PBEsol, quasi-harmonic to first order, at constant pressure, with the electrons' part, if any run on CaPbSn [Cmcm] finished: heat capacity at constant pressure at 300 K by PBEsol = 77.1 J/(mol K)
PET-OMAD-S (machine-learned potential) run on TaGa3 [I4/mmm] finished: entropy at 298.15 K = 144.48 J/(mol K)
PBEsol with the coupling to phonons run on B2 ScPt [Pm-3m] finished: Sommerfeld coefficient γ = 5.40 mJ/(mol K²); vs experiment: Sommerfeld coefficient 2.64 mJ/(mol K²) (CsCl type)
r²SCAN, harmonic, at constant volume run on SrCuAs [P63/mmc] finished: harmonic heat capacity at 298 K by r2SCAN = 72.0 J/(mol K)
a learned potential, quasi-harmonic to first order, at constant pressure, on a structure that the potential relaxed and DFT didn't run on NaAlS2 [R-3m] finished: heat capacity at constant pressure at 300 K by a learned potential = 90.4 J/(mol K)
PET-OMAD-S (machine-learned potential) run on zinc telluride (ZnTe) finished: mean linear thermal expansion coefficient at 300 K = 8.354 10⁻⁶/K, mean Grüneisen parameter at 300 K = 0.864, heat capacity at constant pressure at 300 K = 48.36 J/(mol K), entropy at 298.15 K = 81.62 J/(mol K); vs experiment: linear thermal expansion coefficient 8.2 10⁻⁶/K (300 K), Grüneisen parameter 0.07 (zincblende, low-temperature limit, from thermal expansion), heat capacity 50.2 J/(mol K) (300 K), standard entropy 77.8 J/(mol K) (zincblende, 298 K)
PET-OMAD-S (machine-learned potential) run on B2 IrAl [Pm-3m] finished: mean linear thermal expansion coefficient at 300 K = 8.413 10⁻⁶/K, mean Grüneisen parameter at 300 K = 2.066, heat capacity at constant pressure at 300 K = 45.30 J/(mol K), entropy at 298.15 K = 54.54 J/(mol K)
PET-OMAD-S (machine-learned potential) run on cubic tantalum(IV) carbide (TaC), at 7.5 GPa finished: mean linear thermal expansion coefficient at 300 K = 5.934 10⁻⁶/K, mean Grüneisen parameter at 300 K = 2.134, heat capacity at constant pressure at 300 K = 36.54 J/(mol K), entropy at 298.15 K = 45.56 J/(mol K); vs experiment: TaC (Fm-3m) at ambient pressure: linear thermal expansion coefficient 6.7 10⁻⁶/K (polycrystal, 298 to 1273 K), heat capacity 8.76 cal/(mol K) (298.15 K, low-temperature calorimetry), standard entropy 10.11 cal/(mol K) (298 K)
PBEsol run on sodium titanium disulfide (NaTiS2) [R-3m] finished: entropy at 298.15 K = 112.36 J/(mol K)
PET-MAD, harmonic, on a structure that the potential relaxed and DFT didn't run on Na4P2O7 [P212121] finished: ratio of the lowest phonon gap's upper edge to its lower (1 if there is no gap) by a learned potential = 1.11, zero-point energy by a learned potential = 77.2 meV per atom, vibrational entropy at 298 K by a learned potential = 268 J/(mol K); vs experiment: standard entropy 270.3 J/(mol K) (rhomb, 298 K)
r²SCAN, harmonic, at constant volume run on purple plague (gold dialuminide) (AuAl2) [Fm-3m], element: Al finished: harmonic heat capacity at 298 K by r2SCAN = 68.4 J/(mol K)
PBEsol, quasi-harmonic to first order, at constant pressure run on rocksalt scandium monobismuthide (ScBi) finished: heat capacity at constant pressure at 300 K by PBEsol = 49.0 J/(mol K)
PBEsol run on alpha-KHF2 [I4/mcm], at 8 GPa finished: lowest optical phonon at the zone centre (negative if imaginary) = 80.78 cm⁻¹, mean linear thermal expansion coefficient at 300 K = 17.18 10⁻⁶/K, mean Grüneisen parameter at 300 K = 1.390, heat capacity at constant pressure at 300 K = 69.08 J/(mol K), entropy at 298.15 K = 83.40 J/(mol K); vs experiment: KHF2 (I4/mcm) at ambient pressure: standard entropy 104.3 J/(mol K) (298 K); KHF2 (tetragonal, I4/mcm) at ambient pressure: heat capacity 76.82 J/(mol K) (298 K)
a learned potential, harmonic, at constant volume, on a structure that the potential relaxed and DFT didn't run on calcium orthosilicate (Ca2SiO4) [P212121] finished: harmonic heat capacity at 298 K by a learned potential = 125.3 J/(mol K); vs experiment: Ca2SiO4 (phase not stated): heat capacity 128.8 J/(mol K) (single crystal, 298 K)
PBEsol, quasi-harmonic to first order, at constant pressure, with the electrons' part, if any run on ScNbSnB2 [P3m1] finished: heat capacity at constant pressure at 300 K by PBEsol = 98.0 J/(mol K)
PBEsol run on K4ZnP2 [R-3m] finished: lowest optical phonon at the zone centre (negative if imaginary) = 52.09 cm⁻¹, mean linear thermal expansion coefficient at 300 K = 25.94 10⁻⁶/K, thermal expansion coefficient across the c axis at 300 K = 33.45 10⁻⁶/K, thermal expansion coefficient along the c axis at 300 K = 10.91 10⁻⁶/K, mean Grüneisen parameter at 300 K = 1.198, heat capacity at constant pressure at 300 K = 171.64 J/(mol K)
PET-OMAD-S (machine-learned potential) run on wurtzite zinc monosulfide (ZnS), at 10 GPa finished: entropy at 298.15 K = 55.84 J/(mol K); vs experiment: ZnS (F-43m) at ambient pressure: standard entropy 57.7 J/(mol K) (298 K, more stable of two crystalline forms)
PBEsol run on hexagonal close-packed yttrium (Y) finished: lowest optical phonon at the zone centre (negative if imaginary) = 87.96 cm⁻¹, mean linear thermal expansion coefficient at 300 K = 7.202 10⁻⁶/K, mean Grüneisen parameter at 300 K = 0.672, heat capacity at constant pressure at 300 K = 25.73 J/(mol K), entropy at 298.15 K = 44.37 J/(mol K); vs experiment: linear thermal expansion coefficient 10.1 10⁻⁶/K (polycrystal, 298 to 1273 K, dilatometry), Grüneisen parameter 1, heat capacity 26.7 J/(mol K), standard entropy 10.62 cal/(mol K) (SOL-A, 298 K)
PBEsol, quasi-harmonic to first order, at constant pressure, with the electrons' part, if any run on Li3BrCl2 [P-3m1] finished: heat capacity at constant pressure at 300 K by PBEsol = 152.4 J/(mol K)
PET-OMAD-S (machine-learned potential) run on TiCuAl [P3m1] finished: lowest optical phonon at the zone centre (negative if imaginary) = 101.0 cm⁻¹, mean linear thermal expansion coefficient at 300 K = 17.52 10⁻⁶/K, thermal expansion coefficient across the c axis at 300 K = 25.12 10⁻⁶/K, thermal expansion coefficient along the c axis at 300 K = 2.311 10⁻⁶/K, mean Grüneisen parameter at 300 K = 2.132, heat capacity at constant pressure at 300 K = 71.49 J/(mol K)
r²SCAN+rVV10, harmonic run on BaMg2Bi2 [P-3m1] finished: vibrational entropy at 298 K by r2SCAN = 212.0 J/(mol K), lowest phonon among the waves that double the cell (negative if imaginary) by r2SCAN = 35 cm⁻¹, highest phonon at Γ without the LO shift by r2SCAN = 234 cm⁻¹, mean phonon frequency by r2SCAN = 125 cm⁻¹, zero-point energy by r2SCAN = 23.2 meV per atom, ratio of the lowest phonon gap's upper edge to its lower (1 if there is no gap) by r2SCAN = 1.5
PET-OMAD-S (machine-learned potential) run on CdZnSe2 [R3m] finished: lowest optical phonon at the zone centre (negative if imaginary) = 42.45 cm⁻¹, mean linear thermal expansion coefficient at 300 K = 6.153 10⁻⁶/K, mean Grüneisen parameter at 300 K = 0.645, heat capacity at constant pressure at 300 K = 95.96 J/(mol K), entropy at 298.15 K = 158.36 J/(mol K)
PBEsol, harmonic run on NiSi4 [P3m1] finished: ratio of the lowest phonon gap's upper edge to its lower (1 if there is no gap) by PBEsol = 1.06, zero-point energy by PBEsol = 51.9 meV per atom, vibrational entropy at 298 K by PBEsol = 114.0 J/(mol K)
PBEsol run on wurtzite boron monophosphide (BP) [P63mc], at 16 GPa finished: lowest optical phonon at the zone centre (negative if imaginary) = 201.6 cm⁻¹, mean linear thermal expansion coefficient at 300 K = 1.665 10⁻⁶/K, thermal expansion coefficient across the c axis at 300 K = 1.595 10⁻⁶/K, thermal expansion coefficient along the c axis at 300 K = 1.806 10⁻⁶/K, mean Grüneisen parameter at 300 K = 0.533, heat capacity at constant pressure at 300 K = 27.40 J/(mol K); vs experiment: BP (F-43m) at ambient pressure: linear thermal expansion coefficient 2.9 10⁻⁶/K (300 K), linear thermal expansion coefficient 2.94 10⁻⁶/K (300 K, handbook value), heat capacity 29.6 J/(mol K) (300 K); BP (zinc blende, F-43m) at ambient pressure: linear thermal expansion coefficient 3.2 10⁻⁶/K (300 K, single-crystal XRD plus neutron powder diffraction)
a learned potential, harmonic, on a structure that the potential relaxed and DFT didn't run on NaAlSi3O8 [C2], element: Na finished: ratio of the lowest phonon gap's upper edge to its lower (1 if there is no gap) by a learned potential = 1.17, zero-point energy by a learned potential = 97.1 meV per atom, vibrational entropy at 298 K by a learned potential = 203 J/(mol K), mean frequency of Na's vibrations by a learned potential = 136 cm⁻¹; vs experiment: NaAlSi3O8 (phase not stated): standard entropy 207.4 J/(mol K) (298 K)
PET-OMAD-S (machine-learned potential) run on CsCl-type CsBr [Pm-3m], at 8 GPa finished: mean linear thermal expansion coefficient at 300 K = 14.33 10⁻⁶/K, mean Grüneisen parameter at 300 K = 1.609, heat capacity at constant pressure at 300 K = 49.88 J/(mol K), entropy at 298.15 K = 90.86 J/(mol K); vs experiment: CsBr (CsCl structure, Pm-3m) at ambient pressure: Grüneisen parameter 2.026 (300 K); CsBr (Pm-3m) at ambient pressure: linear thermal expansion coefficient 47.9 10⁻⁶/K (293 to 323 K), heat capacity 52.9 J/(mol K) (298 K), standard entropy 113.1 J/(mol K) (298 K)
PET-OMAD, anharmonic (SCPH), at 300 K, on a structure that the potential relaxed and DFT didn't run on GeSi [P63mc], temperature: 300 finished: volume at 300 K by SCPH in a learned potential = 21.34 Å³ per atom, vibrational entropy at 300 K by SCPH in a learned potential = 52.8 J/(mol K)
PBEsol run on InB2N3 [P3m1] finished: lowest optical phonon at the zone centre (negative if imaginary) = 140.8 cm⁻¹, mean linear thermal expansion coefficient at 300 K = 6.978 10⁻⁶/K, thermal expansion coefficient across the c axis at 300 K = 10.60 10⁻⁶/K, mean Grüneisen parameter at 300 K = 1.680, heat capacity at constant pressure at 300 K = 88.08 J/(mol K), entropy at 298.15 K = 67.98 J/(mol K)
a learned potential, harmonic, on a structure that the potential relaxed and DFT didn't run on Na2LiPS4 [I-42m] finished: ratio of the lowest phonon gap's upper edge to its lower (1 if there is no gap) by a learned potential = 1.09, zero-point energy by a learned potential = 44.6 meV per atom, vibrational entropy at 298 K by a learned potential = 229.6 J/(mol K)
PET-OMAD-S (machine-learned potential) run on alpha-scandium (Sc) finished: lowest optical phonon at the zone centre (negative if imaginary) = 135.3 cm⁻¹, mean linear thermal expansion coefficient at 300 K = 9.018 10⁻⁶/K, mean Grüneisen parameter at 300 K = 0.781, heat capacity at constant pressure at 300 K = 24.00 J/(mol K), entropy at 298.15 K = 34.72 J/(mol K); vs experiment: linear thermal expansion coefficient 10.2 10⁻⁶/K (hexagonal), Grüneisen parameter 1.16 (hcp (α), 298 K), heat capacity 25.6 J/(mol K) (298 K), standard entropy 34.6 J/(mol K) (298.15 K, evaluated compilation)
PBEsol, harmonic, at constant volume run on half-Heusler LiMgSb [F-43m], element: Sb finished: harmonic heat capacity at 298 K by PBEsol = 68.7 J/(mol K)
PBEsol run on RbLuS2 [R-3m] finished: entropy at 298.15 K = 143.20 J/(mol K)